Computed values

With SevenNet-l3i5 (machine-learned potential), we obtain for 2H-CSi in P6₃mc, no. 186 ((0001) in-plane biaxial strain of +3%) a volume per atom of 11 Å^3/atom. Experiment gives unstrained CSi (P63mc) a volume of 10.34 Å³/atom (diffraction).

Calculations on TaNi4 in I4/m with DFT (PBE) yield a volume per atom of 12 Å^3/atom.

With DFT (r2SCAN), we obtain for BeH₄Mg in I4̄, no. 82 a volume per atom of 11 Å^3/atom.

Calculations on Al₂GaP₃ in I4̄m2, no. 119 (uniaxial strain ∥ [001]: +1.6%) with r2SCAN+D3(BJ) yield a volume per atom of 20 Å^3/atom.

With r2SCAN+U, we obtain for F₄FeRb in P4/mbm, no. 127 a volume per atom of 15 Å^3/atom. In the lab, F4FeRb (Pbcm) shows a volume of 15.10 Å³/atom (diffraction).

With DFT (r2SCAN), we obtain for DyTl in Pm3̄m, no. 221 a volume per atom of 27 Å^3/atom. In the lab, DyTl (Pm-3m) shows a volume of 26.22 Å³/atom (diffraction).

With DFT (LDA), we obtain for rhombohedral Al₄C₃ (uniaxial strain ∥ [0001]: +0.75%) a volume per atom of 11 Å^3/atom. In experiments on unstrained Al4C3 (R-3m), the volume is 11.42 Å³/atom (diffraction).

Calculations on AgAuTe₄ in P2/c, no. 13 with r2SCAN+rVV10 yield a volume per atom of 28 Å^3/atom. When it is measured, the volume is 27.81 Å³/atom (diffraction).

With DFT (LDA), we obtain for S₂TlY in R3̄m, no. 166 a volume per atom of 24 Å^3/atom.

Calculations on CuK₂NbS₄ in Fddd, no. 70 with DFT (r2SCAN) yield a volume per atom of 27 Å^3/atom. In the lab, CuK2NbS4 (Fddd) shows a volume of 26.50 Å³/atom (diffraction).

Calculations on CMgNi₃ in Pm3̄m, no. 221 (at a pressure of 12 GPa) with DFT (PBEsol) yield a volume per atom of 10 Å^3/atom.

With rigid-ion Morse (force field), we obtain for alpha-AlLiO₂ in R3̄m, no. 166 (at a pressure of 3 GPa) a volume per atom of 8 Å^3/atom. In experiments on AlLiO2 (P41212) at ambient pressure, the volume is 10.52 Å³/atom (diffraction).

Calculations on F₁₅Mn₄ in C2, no. 5 with r2SCAN+rVV10 yield a volume per atom of 12 Å^3/atom.

Calculations on AsO₈PSc₂ in I4̄m2, no. 119 ((001) in-plane biaxial strain of -1.5%) with DFT (r2SCAN) yield a volume per atom of 11 Å^3/atom.

Calculations on SbScSe₂Te in R3m, no. 160 with MACE-MPA-0+D3(BJ) (machine-learned potential) yield a volume per atom of 26 Å^3/atom.

With r2SCAN+rVV10, we obtain for F₃InO₃W in R3, no. 146 a volume per atom of 14 Å^3/atom.